Within DFT-r2SCAN, Y3RhIn3Sn2 [P-62m] is found to have a bare plasma frequency ω_pl of 2.85 eV, an rms band velocity at the Fermi level of 5.28 ×10⁵ m/s, an electrical resistivity times electron MFP of 32.7 ×10⁻¹⁶ Ω m², a lowest Drude plasma frequency of 2.83 eV, a plasma frequency along the direction where it is highest of 2.89 eV and a product of resistivity and electron mean free path along the most favourable axis of 28.6 ×10⁻¹⁶ Ω m². Sr2PdZn3 [Pmm2] was studied in DFT-r2SCAN, where its L* equals 84, its a* coordinate in CIELAB color space equals -3, its CIELAB yellow-blue coordinate b* equals 1 and its chroma C* equals 3. SrTiO3/K0.5Ag0.5Ta0.5Nb0.5O3, pseudomorphic on SrTiO3(001) was studied in a dielectric-dependent hybrid + SOC (remark: this method failed a lab check: barrier for electrons), where its E_c(K0.5Ag0.5Ta0.5Nb0.5O3) - E_c(SrTiO3) equals -0.319 eV. Within DFT-r2SCAN, Cr2MnZnN [Amm2] is found to have a total magnetic moment per atom of 0.00 μ_B/atom. Cs2KZrOH5 [I4mm] (+1% strain along [100], no Poisson relaxation) was studied in DFT-PBEsol, where its lowest optical phonon frequency at Γ (imaginary shown as negative) equals -103.3 cm^-1, its mean high-frequency relative permittivity equals 3.317 and its static refractive index n(0) averaged over directions equals 1.821. ScIr(BO3)2 [R-3] (temperature: 300) was studied in Boltzmann equation in r2SCAN, where its r2SCAN BTE lattice thermal conductivity at 300 K, averaged over x, y and z equals 22.57 W/m·K, its lowest principal lattice thermal conductivity at 300 K from the phonon Boltzmann equation with r2SCAN force constants equals 17.12 W/m·K, its r2SCAN Boltzmann-transport lattice thermal conductivity anisotropy (highest/lowest direction) at 300 K equals 1.48, its mean relative spectral width of the phonon modes at 300 K from Boltzmann transport theory at the r²SCAN level equals 0.82 % and its fraction of the phonon thermal conductivity carried by interband tunneling at 300 K (r2SCAN BTE) equals 1.14 %. C6H14CuO8 [P21/c] was studied in r2SCAN+rVV10, where its electron effective mass m* equals 5.50 m₀. Re4Xe3O10F14 [P-1] was studied in r2SCAN+rVV10, where its formation energy relative to the convex hull equals 136 meV/atom, its cohesive energy (E_coh) equals 4.01 eV per atom, its calculated density equals 5.20 g cm⁻³ and its ΔH_f (incl. SOC) equals -1.650 eV per atom. Within RPBE, the (001) face of ditungsten boride (W2B) [I4/mcm] is found to have a H adsorption energy (RPBE) of -0.71 eV, a ΔE_OH* (RPBE) of -1.095 eV and a difference in adsorption energy (H minus OH) calculated with the RPBE functional of 0.38 eV. KNaTeO3·3H2O [P31c] was studied in r2SCAN + SOC, where its valence-band spin-splitting energy equals 0.00 meV, its spin splitting Δ_CB equals 20 meV and its k-linear conduction-band spin-splitting coefficient equals 0.22 eV Å. Within DFT-r2SCAN, the LaNi3/GaSb(001) interface is found to have an interface energy of -0.72 J m⁻². ZrIrCuIn [F-43m] was studied in PET-MAD-S 1.6 (machine-learned potential), where its B_0 equals 144 GPa. Within PBEsol+DMFT, Ir3Fe [Cmcm] is found to have a max. long-lived d moment (PM state) of 0.978 μ_B, a largest unscreened (instantaneous) d-shell local moment of 2.091 μ_B and a QP mass enhancement of 1.492. Bi2OSe2 [P4/nmm] (temperature: 300) was studied in Boltzmann equation in r2SCAN+rVV10, where its r2SCAN BTE lattice thermal conductivity at 300 K, averaged over x, y and z equals 1.76 W/m·K, its mean relative spectral width of the phonon modes at 300 K from Boltzmann transport theory at the r²SCAN level equals 5.92 % and its fraction of the phonon thermal conductivity carried by interband tunneling at 300 K (r2SCAN BTE) equals 10.82 %. Within DFT-HSE06, a configurationally random alloy of AgAlS0.208Se1.792 [I-42d] is found to have a calculated E_g^SOC of 2.34 eV and a calculated E_g bowing factor of 0.27 eV. Within r2SCAN+rVV10, FrKH2 [R-3m] is found to have an electron occupation of the 3p subshell per potassium atom of 6.0, a barycentre of the filled part of the K 3p band referenced to the valence band edge E_v of -13.39 eV, an electron occupation of the 1s subshell per hydrogen atom of 1.6 and a barycentre of the filled part of the H 1s band referenced to the valence band edge E_v of -0.75 eV. CuTcN2 [P-6m2] was studied in DFT-r2SCAN, where its E_form equals -0.11 eV per atom. C15H15BF4N2 [P21] was studied in r2SCAN+rVV10 shifted to the HSE06 gap, where its refractive index along the b axis at 589 nm equals 1.71, its index of refraction at 589 nm for light polarized 20° from the c-axis equals 1.87 and its index of refraction at 34° to the a-axis for a wavelength of 589 nm equals 2.02. Within DFT-r2SCAN, TmRhB4 [Pbam] is found to have a zz component of the Rh electric-field-gradient tensor in its principal axis system of 2.33 ×10²¹ V/m² and a quadrupole asymmetry parameter for rhodium of 0.98. A neutral vanadium vacancy in MgVSiO5 [Cc] (32-atom supercell) was studied in r2SCANh, where its calculated largest eigenvalue gap in the neighborhood of the Fermi level equals 1.895 eV, its calculated HOMO-LUMO energy gap ΔE_HL equals 1.895 eV, its total magnetic moment per cell equals 1 μ_B and its largest on-site spin moment equals 0.608 μ_B. Within r2SCAN+rVV10, AgInTe2 [I-42d] is found to have a B_0 of 45 GPa. As measured, it has a bulk modulus of 34.01 GPa (powder). InN(11-20) [P63mc] with a ZnTe(110) [F-43m] overlayer was studied in r2SCAN+rVV10, where its interfacial work of separation equals 1.00 J m⁻², its shortest nearest-neighbor distance across the interface equals 1.91 Å and its interfacial dipole shift equals 0.0499 eV. Cu2HfTe2S [C2/m] was studied in DFT-r2SCAN, where its zz component of the Hf electric-field-gradient tensor in its principal axis system equals -16.4 ×10²¹ V/m², its quadrupole asymmetry parameter for hafnium equals 0.09, its absolute value of eQV_zz/h at the hafnium nucleus equals 1335 MHz, its highest pure quadrupole resonance frequency of hafnium equals 286 MHz, its zz component of the S electric-field-gradient tensor in its principal axis system equals -8.21 ×10²¹ V/m² and its quadrupole asymmetry parameter for sulfur equals 0.07. Within DFT-r2SCAN, RbCuPu2S4 [Cmcm] is found to have an E(VB) − E(VB−1) in the spin channel of the valence-band maximum of 0.00 eV. La6Bi3As2Se [C2/m] was studied in r2SCAN+rVV10, where its DOS at the Fermi level equals 0.24 per eV per atom. GeSi7C8 [P-4m2] was studied in DFT-r2SCAN, where its total magnetic moment per atom equals 0.00 μ_B/atom. Within DFT-r2SCAN, U2Co3BeSi4 [P-4m2] is found to have a worst-axis resistivity scaling figure of merit ρ_0 × λ of 82.6 ×10⁻¹⁶ Ω m². Within MACE-MPA-0 (machine-learned potential), Ta2Ti3C2N3 [P-6m2] is found to have a lowest optical phonon frequency at Γ (imaginary shown as negative) of 39.27 cm^-1. Cu7PS6 [P213] was studied in DFT-HSE06, where its calculated band gap E_g equals 1.91 eV. Within r2SCAN+U+rVV10 shifted to the HSE06 gap, Cs3Mn2Cl7 [I4/mmm] is found to have an energy at which direct absorption first reaches 1 per micrometre of 5.64 eV, a calculated absorption onset relative to the band gap of 0.20 eV, an energy at which direct absorption first reaches 10 per micrometre of 5.77 eV, a direct absorption coefficient at 589 nm of 0.00 per μm and an ideal solar cell efficiency for a 0.5 μm thick absorber with direct absorption only of 0.0 %. Within r2SCAN+U shifted to the HSE06 gap, RbNa2CeCl6 [R3] is found to have an energy at which direct absorption first reaches 1 per micrometre of 6.49 eV, a calculated absorption onset relative to the band gap of 1.62 eV, an energy at which direct absorption first reaches 10 per micrometre of 7.77 eV, a direct absorption coefficient at 589 nm of 0.00 per μm and an ideal solar cell efficiency for a 0.5 μm thick absorber with direct absorption only of 0.0 %. Ti6Mn9Ga2Si [R-3m] was studied in DFT-r2SCAN (remark: the magnetic order is undecided), where its total magnetic moment per atom equals 0.20 μ_B/atom.